Calculated properties

Sc2BiTe (R3m), neutral Bi-on-Sc antisite defect (site 2 of 2), simulation box of 28 atoms
functional: PBEsol
DOS within ~0.4 eV of EF: 0.581 states/eV per atom

Lu2Co3NiSi4 (Ibam), Ibam order with 50% unlike pairs
functional: PBEsol
DOS within ~0.4 eV of EF: 0.638 states/eV per atom
energy relative to the C222 ordering: 1.392 meV/atom

MoWIrPt5 (Cm), superlattice with a 2 + 2 repeat
functional: TASK
DOS within ~0.4 eV of EF: 0.681 states/eV per atom

CaLa3Te4 (Cmmm), neutral Te vacancy (next to 2 Ca and 4 La), 32-atom cell
functional: r2SCAN+D4+SOC
DOS within ~0.4 eV of EF: 0.630 states/eV per atom

Co4RhNiAl6 (Imm2)
functional: HSE12s
DOS within ~0.4 eV of EF: 0.287 states/eV per atom
spin polarization P close to the Fermi level: -21.27 %
max. atomic spin moment ms: 1.629 μ_B

Zr3AlS (Cmcm), neutral Al-on-Zr antisite defect (15-fold site), simulation box of 30 atoms
functional: HSE06
DOS within ~0.4 eV of EF: 0.472 states/eV per atom

CaLaY2Te4 (P2/m)
functional: HSE06
DOS within ~0.4 eV of EF: 0.445 states/eV per atom

L10 FePt (P4/mmm)
functional: PBEsol+SOC
DOS within ~0.4 eV of EF: 0.809 states/eV per atom
max. atomic spin moment ms: 2.814 μ_B
maximum on-site orbital magnetic moment (absolute value): 0.063 μ_B
lab value: ordered moment 2.8 μB (for Fe, by neutron diffraction, on a bulk sample)

La6ZnCd3 (Amm2)
functional: r2SCAN
DOS within ~0.4 eV of EF: 1.080 states/eV per atom
highest Gamma-point phonon wavenumber of the calculated cell: 125.4 1/cm
energy of mixing ΔE_mix (reference states: La3Zn2 and La3Cd2, both in space group I4/mmm): 9.553 meV/atom

ReSnTeS2Se (Cm), +1.5% (010) biaxial strain
functional: r2SCAN
DOS within ~0.4 eV of EF: 0.372 states/eV per atom
energy relative to the unstrained structure: 2.377 meV/atom
average in-plane stress (σxx + σyy)/2 (tensile > 0): 0.985 GPa

Sr2AgAuPSb (Cm)
functional: PBEsol
remark: doubtful
DOS within ~0.4 eV of EF: 0.211 states/eV per atom

TaW2Mo5 (I4/mmm)
functional: MS1
DOS within ~0.4 eV of EF: 0.459 states/eV per atom

ZnAl5S8 (I-4m2), neutral S vacancy (next to 3 Al and 1 Zn), 28-atom cell
functional: r2SCAN+D4
DOS within ~0.4 eV of EF: 0.159 states/eV per atom

Mo5RuAgAl (Pmm2)
functional: r2SCAN+rVV10
DOS within ~0.4 eV of EF: 0.583 states/eV per atom

Sc2Zr2Se5S (Pm)
functional: HSE06
DOS within ~0.4 eV of EF: 0.224 states/eV per atom
energy of mixing ΔE_mix (reference states: ScZrSe3 and ScZrS3, both in space group P-6c2): 2.828 meV/atom

Zr6InAl (Pm-3), neutral In vacancy, 32-atom cell
functional: PBEsol
DOS within ~0.4 eV of EF: 1.144 states/eV per atom